| crystal | symmetry | case | functional | remark | result | experiment |
|---|---|---|---|---|---|---|
| monoclinic KTlCu₄Nb₂S₈ | Pm | +2% biaxial strain in the (100) plane, other dimensions held | r²SCAN | - | orientationally averaged electronic relative permittivity ε_r,∞ 5.395; directionally averaged long-wavelength refractive index 2.323 | - |
| cubic Ba₂LaAsO₆ | Fm-3m | - | GGA-PBEsol | - | orientationally averaged electronic relative permittivity ε_r,∞ 4.571; directionally averaged long-wavelength refractive index 2.138; birefringence (n_e − n_o) 0.000 | - |
| orthorhombic PbSbO₂Cl | Cmcm | - | r²SCAN | - | orientationally averaged electronic relative permittivity ε_r,∞ 5.184; directionally averaged long-wavelength refractive index 2.277 | refractive index 2.35 (nadorite, at 589 nm) |
| corundum-type indium sesquioxide | - | +1.5% biaxial strain in the (11-20) plane | GGA-PBEsol | doubtful | orientationally averaged electronic relative permittivity ε_r,∞ 5.239; directionally averaged long-wavelength refractive index 2.289 | unstrained In2O3 (Ia-3): electronic permittivity 3.95, refractive index 2.0778 (at 643.8 nm, minimum-deviation prism) |